Bi$_{2}$Pd$_{2}$O$_{2}$Te (space group I4mm) was studied in HSE06, where its theoretical energy band gap equals 0.00 eV.

ordered Sr$_{5}$N$_{2}$Se$_{0.5}$S$_{1.5}$ (space group P1) (-3% (010) biaxial strain, out-of-plane dimension fixed) was studied in HSE03, where its theoretical energy band gap equals 1.52 eV.

Within r2SCAN+rVV10, FrCdP (space group P4/nmm) is found to have an average volume per atom of 30.4 Å³ per atom.

Within HSE06, YScO$_{4}$ (space group Cm) (pressure: 9 GPa) is found to have a longest Y bond length in the first coordination shell of 2.331 Å and a change in cell volume of -4.637 %.

AuScO$_{2}$ (space group R-3m) was studied in r2SCAN, where its absolute ratio of negative- to positive-Grüneisen mode contributions to thermal expansion at 300 K, calculated with r²SCAN equals 12 % and its α$_{V}$/3 at 300 K (r2SCAN, full QHA) equals 5.8 10⁻⁶/K.

MnSn$_{2}$TaO$_{8}$ (space group Immm) was studied in PBEsol, where its near-Fermi-level density of states (DOS, window half-width ≈ 0.4 eV) equals 0.139 states/eV per atom, its spin polarization ratio near the Fermi energy equals 90.18 % and its max. atomic spin moment m$_{s}$ equals 3.342 μB.

CdTe (space group P4$_{2}$/mnm) was studied in PBEsol (remark: doubtful), where its static dielectric constant ε$_{0}$ equals 10.7. Experiment gives CdTe (zincblende, F-43m) a static permittivity of 10.2 (300 K).

Within LDA, C$_{7}$H$_{5}$P (space group Pc) (remark: doubtful) is found to have a directionally averaged hole effective mass (harmonic mean) of 3.326 m₀.

Within r2SCAN+rVV10, HfS$_{2}$ (0001) covered by SrF$_{2}$ (111) is found to have a work of separation per unit area of 0.234 J/m², a d$_{min}$ (film–substrate) of 2.97 Å and an interface dipole Δ of 0.247 eV.

Within r2SCAN, Ti$_{4}$As$_{3}$ (space group I-43d) is found to have a Ti 3d projected DOS at the Fermi level (states/eV per Ti atom) of 1.28, an As 4s projected DOS at the Fermi level (states/eV per As atom) of 0.011 and an As 4p projected DOS at the Fermi level (states/eV per As atom) of 0.13.

NiPd$_{3}$Au$_{4}$ (space group I4/mmm) was studied in r2SCAN, where its density equals 15.3 g/cm³.

the YNbSn (100) surface (space group P4/nmm) (film thickness 6.2 Å) was studied in HISS (remark: doubtful), where its near-Fermi-level density of states (DOS, window half-width ≈ 0.2 eV) equals 0.815 states/eV per atom.

Within r2SCAN, Nb$_{5}$Ge$_{3}$B (space group P6$_{3}$/mcm) is found to have an interband imaginary permittivity ε″ at 0.5 eV of 72, an interband imaginary permittivity ε″ at 0.75 eV of 60, an interband imaginary permittivity ε″ at 1 eV of 43, an interband imaginary permittivity ε″ at 1.25 eV of 31, an interband imaginary permittivity ε″ at 1.5 eV of 25 and an interband imaginary permittivity ε″ at 2 eV of 22.

Within r2SCAN, TiSi (space group Fm-3m) is found to have an enthalpy of formation of -0.46 eV atom⁻¹. Measurements on TiSi (Pnma) find a formation enthalpy of -0.741 eV/atom (mass spectrometry).

Ti$_{2}$Co$_{2}$Ga (space group P4/mbm) was studied in r2SCAN, where its ħω_p equals 3.53 eV, its rms band velocity at the Fermi level equals 2.72 ×10⁵ m/s, its bulk resistivity × electron mean free path equals 12.0 ×10⁻¹⁶ Ω m², its lowest plasma frequency ω$_{p}$ equals 3.13 eV, its ω$_{p}$,max equals 4.21 eV and its electrical resistivity times electron mean free path (ρ·λ) for transport along the best axis equals 10.2 ×10⁻¹⁶ Ω m².

Within BEEF-vdW, Ti$_{2}$Se (space group P6$_{3}$/mmc) (at the lattice parameters of Ti$_{2}$Te) is found to have a near-Fermi-level density of states (DOS, window half-width ≈ 0.2 eV) of 0.860 states/eV per atom.